| crystal | space group | method | remark | result | measured |
|---|---|---|---|---|---|
| Cs2CuF6Tl | Fm-3m | r2SCAN | - | maximum local magnetic moment 1.12 Bohr magnetons; saturation magnetization 0.00 T; energy of the lowest non-ferromagnetic order relative to the ferromagnetic state -55.9 meV per magnetic atom | - |
| potassium hexafluoroplatinate(V) | R-3 | r2SCAN | - | maximum local magnetic moment 0.38 Bohr magnetons; saturation magnetization 0.10 T; absolute spin polarisation at the Fermi level 100 %; energy of the lowest non-ferromagnetic order relative to the ferromagnetic state 4 meV per magnetic atom | - |
| perovskite CdVO3 | Pnma | r2SCAN+U | - | maximum local magnetic moment 0.79 Bohr magnetons; saturation magnetization 0.00 T; energy of the lowest non-ferromagnetic order relative to the ferromagnetic state -19 meV per magnetic atom | - |
| clinopyroxene Ge2MnNaO6 | - | r2SCAN+U+rVV10 | - | maximum local magnetic moment 3.36 Bohr magnetons; saturation magnetization 0.41 T; energy of the lowest non-ferromagnetic order relative to the ferromagnetic state 2 meV per magnetic atom | ordered moment 1.92 μB (for Mn, 3 K, neutron powder diffraction) |
| B5Co3FeV | P21/m | r2SCAN | - | maximum local magnetic moment 1.70 Bohr magnetons; saturation magnetization 0.00 T; absolute spin polarisation at the Fermi level 0.0 %; energy of the lowest non-ferromagnetic order relative to the ferromagnetic state -35 meV per magnetic atom | - |
| CuIMnS | I212121 | HSE06 | - | maximum local magnetic moment 4.28 Bohr magnetons; saturation magnetization 0.00 T; energy of the lowest non-ferromagnetic order relative to the ferromagnetic state -52 meV per magnetic atom | - |
| Cs6Ni2O7 | P-1 | r2SCAN+rVV10 | - | maximum local magnetic moment 1.87 Bohr magnetons; saturation magnetization 0.00 T; energy of the lowest non-ferromagnetic order relative to the ferromagnetic state -154 meV per magnetic atom | - |
| CaCl4Eu4F6 | I4/mmm | r2SCAN | the magnetic order is undecided | maximum local magnetic moment 6.76 Bohr magnetons; saturation magnetization 1.20 T; energy of the lowest non-ferromagnetic order relative to the ferromagnetic state 0.0 meV per magnetic atom | - |
| SbTiV | P63/mmc | r2SCAN | - | maximum local magnetic moment 2.17 Bohr magnetons; saturation magnetization 0.33 T; absolute spin polarisation at the Fermi level 14 % | - |
| CeReFeB6 | Pmmm | r2SCAN | - | maximum local magnetic moment 0.60 Bohr magnetons; saturation magnetization 0.00 T; absolute spin polarisation at the Fermi level 0.0 %; energy of the lowest non-ferromagnetic order relative to the ferromagnetic state -20 meV per magnetic atom | - |
| inverse Heusler CoFe2Ga | - | r2SCAN | - | maximum local magnetic moment 2.79 Bohr magnetons; saturation magnetization 1.59 T; absolute spin polarisation at the Fermi level 51 %; energy of the lowest non-ferromagnetic order relative to the ferromagnetic state 104 meV per magnetic atom | CoFe2Ga (L2_1, Fm-3m): saturation moment per atom 1.27 μB |
| Ge3Mn2Ni3 | P63/mcm | PBEsol | - | maximum local magnetic moment 2.77 Bohr magnetons; saturation magnetization 0.00 T; absolute spin polarisation at the Fermi level 0.0 %; energy of the lowest non-ferromagnetic order relative to the ferromagnetic state -14 meV per magnetic atom | - |
| Al8Fe4Ir | I4/mmm | r2SCAN | - | maximum local magnetic moment 0.81 Bohr magnetons; saturation magnetization 0.00 T; absolute spin polarisation at the Fermi level 0.0 %; energy of the lowest non-ferromagnetic order relative to the ferromagnetic state -9 meV per magnetic atom | - |
| LuN2Np | R-3m | r2SCAN | - | maximum local magnetic moment 2.98 Bohr magnetons | - |
| Bi3La4 | I-43d | r2SCAN+rVV10 | - | maximum local magnetic moment 0.28 Bohr magnetons; saturation magnetization 0.13 T; absolute spin polarisation at the Fermi level 13 %; energy of the lowest non-ferromagnetic order relative to the ferromagnetic state 11 meV per magnetic atom | - |
| AuCaEuN | Cmcm | r2SCAN | - | maximum local magnetic moment 6.52 Bohr magnetons; saturation magnetization 0.00 T; absolute spin polarisation at the Fermi level 0.0 %; energy of the lowest non-ferromagnetic order relative to the ferromagnetic state -1 meV per magnetic atom | - |
| Ca5Ni2O8 | Immm | r2SCAN | - | maximum local magnetic moment 1.66 Bohr magnetons; saturation magnetization 0.00 T; energy of the lowest non-ferromagnetic order relative to the ferromagnetic state -2 meV per magnetic atom | - |
| CoCrMnO4 | C2/c | r2SCAN+U | - | maximum local magnetic moment 3.34 Bohr magnetons; saturation magnetization 0.63 T; energy of the lowest non-ferromagnetic order relative to the ferromagnetic state -50 meV per magnetic atom | - |
| BaMgO6Ta2 | R3 | r2SCAN | the magnetic order is undecided | maximum local magnetic moment 0.18 Bohr magnetons; saturation magnetization 0.07 T; absolute spin polarisation at the Fermi level 16 %; energy of the lowest non-ferromagnetic order relative to the ferromagnetic state 0.0 meV per magnetic atom | - |
| GdNiGa4 | Cmcm | r2SCAN | - | maximum local magnetic moment 7.06 Bohr magnetons; saturation magnetization 0.00 T; absolute spin polarisation at the Fermi level 0.0 %; energy of the lowest non-ferromagnetic order relative to the ferromagnetic state -8 meV per magnetic atom | - |
| Cu2KMnO6 | Cmcm | r2SCAN+U | - | maximum local magnetic moment 2.63 Bohr magnetons; saturation magnetization 0.00 T; absolute spin polarisation at the Fermi level 100 %; energy of the lowest non-ferromagnetic order relative to the ferromagnetic state -59 meV per magnetic atom | - |
| Al2MnRh | I4/mmm | r2SCAN | - | maximum local magnetic moment 3.36 Bohr magnetons; saturation magnetization 0.00 T; absolute spin polarisation at the Fermi level 0.0 %; energy of the lowest non-ferromagnetic order relative to the ferromagnetic state -120 meV per magnetic atom | - |
| LiFeSiO4 | Pc | r2SCAN+U | - | maximum local magnetic moment 3.83 Bohr magnetons; saturation magnetization 0.00 T; energy of the lowest non-ferromagnetic order relative to the ferromagnetic state -6 meV per magnetic atom | - |
| MnAl12 | Im-3 | r2SCAN | - | maximum local magnetic moment 2.09 Bohr magnetons; saturation magnetization 0.00 T; absolute spin polarisation at the Fermi level 0.0 %; energy of the lowest non-ferromagnetic order relative to the ferromagnetic state -97 meV per magnetic atom | - |
| silver(II) sulfate | I-4 | r2SCAN+rVV10 | - | maximum local magnetic moment 0.46 Bohr magnetons; saturation magnetization 0.00 T; energy of the lowest non-ferromagnetic order relative to the ferromagnetic state -8 meV per magnetic atom | - |
| ytterbium borate | R-3c | r2SCAN | the magnetic order is undecided | maximum local magnetic moment 0.93 Bohr magnetons; saturation magnetization 0.20 T; energy of the lowest non-ferromagnetic order relative to the ferromagnetic state 0.0 meV per magnetic atom | - |
| CaEuSnCl6 | P3m1 | r2SCAN+rVV10 | the magnetic order is undecided | maximum local magnetic moment 6.89 Bohr magnetons; saturation magnetization 0.34 T; energy of the lowest non-ferromagnetic order relative to the ferromagnetic state 0.0 meV per magnetic atom | - |
| Ba3InO | Pm-3m | r2SCAN+rVV10 | - | maximum local magnetic moment 0.29 Bohr magnetons; saturation magnetization 0.05 T; absolute spin polarisation at the Fermi level 38 %; energy of the lowest non-ferromagnetic order relative to the ferromagnetic state 16 meV per magnetic atom | - |
| K2NiP | Cmcm | r2SCAN | the magnetic order is undecided | maximum local magnetic moment 0.75 Bohr magnetons; saturation magnetization 0.11 T; absolute spin polarisation at the Fermi level 100 %; energy of the lowest non-ferromagnetic order relative to the ferromagnetic state 0.0 meV per magnetic atom | - |
| KMnP | P4/nmm | r2SCAN+rVV10 | - | maximum local magnetic moment 3.89 Bohr magnetons; saturation magnetization 0.00 T; energy of the lowest non-ferromagnetic order relative to the ferromagnetic state -472.4 meV per magnetic atom | ordered moment 3.96 μB (powder, for Mn, 12 K, neutron diffraction) |
| CrNbSi | P-62m | r2SCAN | - | maximum local magnetic moment 2.36 Bohr magnetons; saturation magnetization 0.58 T; absolute spin polarisation at the Fermi level 29 %; energy of the lowest non-ferromagnetic order relative to the ferromagnetic state 58 meV per magnetic atom | - |
| F8Ni3Tl2 | R-3m | r2SCAN+rVV10 | - | maximum local magnetic moment 1.71 Bohr magnetons; saturation magnetization 0.34 T; energy of the lowest non-ferromagnetic order relative to the ferromagnetic state 0.0 meV per magnetic atom | - |